| Crystal | Symmetry | Functional | Result | measured |
|---|---|---|---|---|
| spinel MgCr2O4 | - | r²SCAN+D4 | formation energy -2.69 eV/atom | formation enthalpy -1778 kJ/mol (298 K, Kubaschewski's thermochemical tables) |
| SrCr3O(PO4)3 | P21/m | HSE | computed band gap 2.85 eV | - |